Calculated properties

With SCAN+rVV10, we obtain for La3Li3Sb4 [No. 220] a heat of formation of -0.99 eV per atom.

With DFT-r2SCAN, we obtain for paracostibite (CoSbS) (at 300 K) a phonon frequency at 50% of cumulative κ_lat (grain size 100 nm) of 86 cm^-1 and a phonon frequency at 90% of cumulative κ_lat (grain size 100 nm) of 159 cm^-1.

Calculations on PbHg2SSe2 [Cmc21] with DFT-PBEsol yield a computed band gap E_g of 1.32 eV.

With r²SCAN+rVV10, we obtain for a-Sn0.61Zn0.2Hf0.19O1.8 (remark: a learned potential made the glass) a high-frequency dielectric constant ε_∞ of 4.27 and a static dielectric constant ε_0 of 16.5.

Calculations on recoil-free γ-ray resonance absorption by antimony-121 in Mn2V3Sb(PO4)6 [No. 1] with DFT-r2SCAN yield a Sb isomer shift relative to InSb of 9.49 mm/s, a nuclear quadrupole coupling constant of antimony of -0.24 mm/s, a Sb-site V_zz of 0.55 ×10²¹ V/m² and a Sb quadrupolar asymmetry parameter η_Q of 0.80.

With r²SCAN+rVV10, we obtain for amorphous Si47Zn36Al17 oxide (remark: a learned potential made the glass) a gravimetric density of 3.281 g/cm3, a Young's modulus of 75.204 GPa, a mean coordination of the cations of 4.124, an average distance between bonded atoms of 1.785 Å and an E_form of -2.592 eV per atom.

With r²SCAN+rVV10, we obtain for Ca3Pd4Bi8 [No. 55] a D(E_F) with spin-orbit interaction of 0.39 per eV per atom.

With DFT-r2SCAN, we obtain for a neutral In monovacancy in shandite-type Ni3In2Se2 (site 3a at 0 0 0, In-rich) a defect formation energy of 1.20 eV.

Calculations on C4H6O2Te2 [No. 2] with r²SCAN+D3(BJ) (remark: doubtful) yield a m_e* of 2.06 m_e.

Calculations on MoRuHg [I4mm] with OFR2 yield a volume of 16.5 Å^3/atom.

With DFT-r2SCAN, we obtain for Y5Zn2Al [No. 140] a partial DOS of Y 4d states at E_F per eV and Y atom of 0.99, a partial DOS of Zn 3d states at E_F per eV and Zn atom of 0.013 and a partial DOS of Al 3p states at E_F per eV and Al atom of 0.87.

Calculations on La3Pt2Ga9 [Immm] with DFT-r2SCAN yield a volume of 19.9 Å^3/atom.

Calculations on Ta4MoSe10 [No. 8] with r²SCAN+rVV10 yield an elastic tensor component C11 of 73.1 GPa, an elastic tensor component C12 of 33.0 GPa, an elastic tensor component C13 of 48.3 GPa, an elastic tensor component C22 of 175 GPa, an elastic tensor component C23 of 24.0 GPa and an elastic tensor component C33 of 72.3 GPa.

With v2-sregTM, we obtain for the SrMg2SnSi (100) surface [No. 107] (9.2 Å film) an electronic density of states near the Fermi level (within about 0.2 eV) of 0.399 states/eV per atom.

Experimentally, unstrained PtSn (P63/mmc) has a volume of 19.81 Å³/atom (diffraction). With HSEsol+SOC, we obtain for NiAs-type PtSn [P63/mmc] (+1.6% biaxial strain in the (11-20) plane) a volume of 19.9 Å^3/atom.

With DFT-r2SCAN, we obtain for BaCuGe [P-6m2] a Ba-site V_zz of -12.9 ×10²¹ V/m², a Ba quadrupolar asymmetry parameter η_Q of 0.00, an absolute value of eQV_zz/h at the barium nucleus of 73.7 MHz, a position of the highest-frequency peak in the barium NQR spectrum of 36.9 MHz, a Cu-site V_zz of 2.85 ×10²¹ V/m² and a Cu quadrupolar asymmetry parameter η_Q of 0.00.